At the GGA-PBEsol level, RbMgAgTe2 in I-4m2 shows a cell volume per atom of 31 Å3/atom.
At the HSE level, NbRh in P2/m, #10 shows a cell volume per atom of 15 Å3/atom. In the lab, NbRh (P4/mmm) shows a volume of 15.38 Å³/atom (diffraction).
At the r²SCAN+rVV10 level, AgSnTe2 in P4/mmm, #123 shows a cell volume per atom of 28 Å3/atom.
At the r²SCAN level, Fe2SeS3 in Pm shows a cell volume per atom of 14 Å3/atom.
According to r²SCAN+rVV10, KSmTe2 in R-3m, #166 has a cell volume per atom of 36 Å3/atom.
According to r²SCAN, Sm2RuGe2 in C2/m, #12 has a cell volume per atom of 22 Å3/atom. Measurements on it find a volume of 21.35 Å³/atom (diffraction).
According to GGA-PBEsol, V2MoTiN4 in P-6m2, #187 has a cell volume per atom of 9 Å3/atom.
At the r²SCAN level, Ga2GeBi in I-42d shows a cell volume per atom of 27 Å3/atom.